DFT results

MgCdZnMoO6 in #146
functional: r²SCAN
lowest optical phonon frequency at Γ (imaginary shown as negative): 71.06 cm^-1
mean clamped-ion dielectric constant: 5.201
orientationally averaged refractive index in the long-wavelength limit: 2.280
ne − no: -0.044

BaPtZn3 in #63
functional: r²SCAN
Ba 5d projected DOS at the Fermi level (states/eV per Ba atom): 0.74
Pt 5d projected DOS at the Fermi level (states/eV per Pt atom): 0.23
Zn 3d projected DOS at the Fermi level (states/eV per Zn atom): 0.007

CaCdCu in #129
functional: PBEsol
lowest optical phonon frequency at Γ (imaginary shown as negative): 87.74 cm^-1
ρph(300 K) in the ab plane: 7.992 μΩ·cm
ρc (phonon-limited, 300 K): 20.11 μΩ·cm
dimensionless electron–phonon coupling λel-ph: 0.267
electron mean free path at room temperature: 12.76 nm

cubic Hf3N4
functional: HSE06
lowest optical phonon frequency at Γ (imaginary shown as negative): 95.02 cm^-1

Pt5Ge2 in #15
functional: r²SCAN
mean atoms-in-molecules (AIM) basin volume for Pt: 17.5 Å3
mean atoms-in-molecules (AIM) basin volume for Ge: 11.9 Å3

ScIn2Ga2N5 in Imm2
functional: PET-OMAD-S (machine-learned potential)
lowest optical phonon frequency at Γ (imaginary shown as negative): 76.63 cm^-1

Sr5Cr3O12F in P63
functional: r²SCAN+U
Nv at room temperature: 8.9e+20 per cm³
energy separation to the next valence band of the same spin: 0.00 eV
energy distance to the opposite-spin VBM: 2.38 eV

wurtzite-stannite Cu2ZnGeS4 in Pmn21, at 600 K
functional: r²SCAN
median mean free path of heat-carrying phonons: 75 nm
median speed of heat-carrying phonons: 2.6 km/s
median lifetime of heat-carrying phonons: 25 ps

NaBiW2O8 in I-4
functional: HSE06
calculated E_gap: 4.22 eV
experimental value: NaBiW2O8 (alloy, I41/a): band gap = 3.6 eV (10 K, optical transmission)

(110)-oriented LaZn2 surface in #74, terminated by Zn over La
functional: r²SCAN
mean of the two principal surface stresses (tension positive): 0.8 N/m

TiMnIrGe in #216, at a temperature of 300 K
functional: r²SCAN
frequency below which phonons contribute 50% of κL in 100 nm grains: 97 cm^-1
frequency below which phonons contribute 90% of κL in 100 nm grains: 237 cm^-1

SiSe2 in #43
functional: r²SCAN+rVV10
net magnetization: 0.00 Bohr magnetons per atom

InNbO3 in R-3
functional: HSE06
calculated E_gap: 2.24 eV

PtTeI2 in #11
functional: rVV10
remark: without LO-TO splitting
maximum zone-center phonon frequency (no LO-TO splitting): 179 cm^-1

(001)-oriented Mg3Ni3Al2 surface in #123, spin polarisation off
functional: r²SCAN
specific surface energy: 0.70 J m⁻²

cubic Cu(111) on a rhombohedral InSe(0001) substrate
functional: r²SCAN+rVV10
remark: this method failed a lab check: work of separation
work per unit area to separate the interface into two free surfaces: 0.796 J m⁻²